Computed values

According to r²SCAN+rVV10, the (111̄) facet of triclinic C₁₄H₂₆Cu₂N₄O₁₀ (P1̄, No. 2) (outermost layer H (out of HO), subsurface O (out of HO) and H₂O, from the bulk band edges) has an E_vac − E_VBM of 5.0 eV.
At the r²SCAN+SOC level, electrons in the conduction band of wurtzite GaAs shows a Seebeck coefficient S at T = 900 K and doping concentration 1e+18 cm⁻³ of -477 uV/K, a Seebeck coefficient S at T = 900 K and doping concentration 1e+19 cm⁻³ of -307 uV/K and a Seebeck coefficient S at T = 900 K and doping concentration 1e+20 cm⁻³ of -197 uV/K.
According to r2SCAN meta-GGA, hexagonal Ga₃Mg₆Ba₂ (P6̄2m, No. 189) has a mean Bader effective charge Q_B of Ba of 1.17 e, a mean Bader effective charge Q_B of Mg of 0.95 e and a mean Bader effective charge Q_B of Ga of -2.67 e.
According to r2SCAN meta-GGA, cubic SnCr₄Se₈ (F4̄3m, No. 216) has a magnetization M of 0.9 Bohr magnetons per atom.
According to r²SCAN+rVV10, Ba2InTiS5 (Cmc21) has a G of 28.4 GPa, a tensile modulus of 71.5 GPa, a transverse contraction ratio of 0.26, a mass per unit volume of 4.41 g cm⁻³, a bulk modulus B of 48.4 GPa and a universal anisotropy index A^U of 0.22.
At the r2SCAN meta-GGA level, tetragonal Fe₅VHf₂B₂ (P4/mbm, No. 127) shows a spin contribution to the total magnetic moment with SOC of 0.29 μB per formula unit.
At the r2SCAN meta-GGA level, monoclinic Ga₂Ni₄La₂Ba (C2/m, No. 12) shows a mean Bader effective charge Q_B of Ba of 1.09 e, a mean Bader effective charge Q_B of La of 1.22 e, a mean Bader effective charge Q_B of Ni of -0.70 e and a mean Bader effective charge Q_B of Ga of -0.37 e.
According to r2SCAN meta-GGA, HgMg3Se3Te (P3m1) has a softest optical mode frequency at q = 0 (negative if unstable) of 23.93 cm-1.
At the r²SCAN with HSE06 band edges level, interstitial Bi in tetragonal zircon BiVO4 (I41/amd) (remark: further charges may be stable) shows a free-to-bound emission linewidth at 300 K (hole capture in charge state +2) of 0.72 eV.
According to r2SCAN meta-GGA, monoclinic Gd₂B₅ (P2₁/c, No. 14) has a stiffness coefficient c11 of 331 GPa, a stiffness coefficient c12 of 19.8 GPa, a stiffness coefficient c13 of 27.8 GPa, a stiffness coefficient c22 of 322 GPa, a stiffness coefficient c23 of 56.8 GPa and a stiffness coefficient c33 of 293 GPa.
According to MACE-MPA-0+D3(BJ) (machine-learned potential), rhombohedral Sb₂Te₃ (+0.8% uniaxial strain along [1-100]) has a softest optical mode frequency at q = 0 (negative if unstable) of 55.95 cm-1.
According to r2SCAN meta-GGA, tetragonal NiFe₃ (P4/mmm, No. 123) has a magnetization M of 2.3 Bohr magnetons per atom.
According to r²SCAN with HSE06 band edges, substitutional arsenic on the silicon site (As_Si) in orthorhombic Si₂ON₂ (Cmc2₁, No. 36) (remark: further charges may be stable) has a free-to-bound emission linewidth at 300 K (hole capture in charge state -1) of 0.76 eV.
At the HSE06 with r²SCAN's spin-orbit shift level, Mg(OH)₂/PtSe₂ bilayer shows a calculated energy gap of the bottom layer of 1.74 eV and a calculated energy gap of the top layer of 4.69 eV.
At the r2SCAN meta-GGA level, orthorhombic AuCuLa₃ (Cmcm, No. 63) shows a V_zz(Cu) of -1.39 ×10²¹ V/m², an EFG asymmetry parameter η at the Cu site of 0.13, an absolute value of the nuclear quadrupole coupling constant of copper of 7.41 MHz and a highest pure quadrupole resonance frequency of copper of 3.72 MHz.
At the Boltzmann equation in PET-MAD, on a structure that the potential relaxed and DFT didn't level, cubic ZnMg₃Se₄ (P4̄3m, No. 215) (temperature: 300) shows a relative coherence contribution to the lattice thermal conductivity at 300 K (BTE, machine-learned potential) of 1.58 %, a proportion of heat-carrying phonon scattering due to 4-phonon interactions at 300 K (Peierls-Boltzmann equation, machine-learning force field) of 14.4 %, a MLIP-BTE mean free path Λ_50 at 50% thermal conductivity accumulation at 300 K of 112.5 nm, a lattice thermal conductivity along the a axis at 300 K from the Boltzmann transport equation with a machine learning interatomic potential of 16.72 W/(m K), a b-axis lattice thermal conductivity at 300 K (machine-learned interatomic potential, phonon BTE) of 16.72 W/(m K) and a κ_L along c at 300 K (MLIP-BTE) of 16.72 W/(m K).
At the r²SCAN+U shifted to the HSE06 gap level, monoclinic CrFe₂O₅ (C2/c, No. 15) shows a refractive index extrapolated to infinite wavelength of 2.52, an ε_∞ of 6.37, a refractive index at 589 nm of 3.13, a zero-frequency electronic birefringence Δn(0) of 0.152, a birefringence (λ = 589 nm) of 0.508 and a photon energy hν at the 1 per micron onset of direct absorption of 2.10 eV.
According to PBE0@PBE, monoclinic WTeO₆ (P2/m, No. 10) has a calculated E_g of 3.5 eV.
At the r²SCAN+rVV10 level, monoclinic TiScTe₄ (P2/m, No. 10) shows a lightness (L*) of 68, a CIE 1976 a* coordinate of 1, a b* of 8 and a CIELAB chroma C* of 8.
According to HSE06 hybrid DFT, the (110) facet of double perovskite WMnBa₂O₆ (Fm3̄m, No. 225) (outermost layer 2 O, subsurface Ba₂MnWO₂, from the bulk band edges) has a CBM depth below vacuum of 2.6 eV.
According to r2SCAN meta-GGA, In2ZrF11 (Ibam) has a ΔE_f of -3.0 eV atom⁻¹.
At the HISS level, the (001) facet of tetragonal TiZrGe (I4/mmm, No. 139) (22.3 Å film) shows an electron work function of 3.3 eV.
At the r²SCAN+U level, rhombohedral RhNiSr₃O₆ (R3̄c, No. 167) shows a nickel 3d occupation number per atom of 8.2, a DOS-weighted average of E − E_VBM over occupied Ni 3d states of -3.82 eV, a rhodium 4d occupation number per atom of 7.0, a DOS-weighted average of E − E_VBM over occupied Rh 4d states of -3.44 eV, an oxygen 2p occupation number per atom of 5.2 and a DOS-weighted average of E − E_VBM over occupied O 2p states of -3.02 eV.
At the r2SCAN meta-GGA level, monoclinic CoFe₃P₄ (Pm, No. 6) shows a calculated E_g of 0.0 eV.
At the r2SCAN meta-GGA level, quadruple perovskite Ti₄Cu₃SrO₁₂ shows a ΔE_hull of 20 meV per atom, a cohesive energy of 5.89 eV atom⁻¹ and a mass per unit volume of 5.37 g cm⁻³.
At the r²SCAN+rVV10 level, monoclinic Bi₇SbTe₁₂ (Pm, No. 6) (remark: doubtful: it includes the strain energy of another functional's geometry) shows a ΔE_f of -0.2 eV atom⁻¹.
At the DFT (PBE) level, CeRhAs (Pnma) shows a lattice parameter a of 7.592 Å, a lattice parameter b of 4.397 Å and a lattice parameter c of 7.289 Å. As measured, it has a = 7.535, b = 4.308, c = 7.365 Å (diffraction, on the paper's own axes).
At the r²SCAN+rVV10 level, P63/mmc Ti3SiC2(0001) on P-3m1 La2O3(0001) shows a minimum distance across the interface d_min of 2.08 Å and an interface dipole of 3.03 eV.
At the r2SCAN meta-GGA level, orthorhombic InScO₃ (Pnma, No. 62) shows a Sc–O nearest-neighbor distance of 2.05 Å and an In–O nearest-neighbor distance of 2.10 Å.
According to r²SCAN+U+rVV10, monoclinic Sn₅MnBr₁₂ (C2/m, No. 12) has a calculated band gap in the presence of spin-orbit coupling of 2.38 eV.
According to r²SCAN+rVV10, tetragonal La₂CaAs₂ (P4/mbm, No. 127) has a compression modulus of 62 GPa.
At the MACE-MPA-0 (machine-learned potential) level, the (100) facet of tetragonal Zn₂SiO₄ (I4̄2m, No. 121) (7.1 Å film) shows an E_surf of 0.8 J m⁻².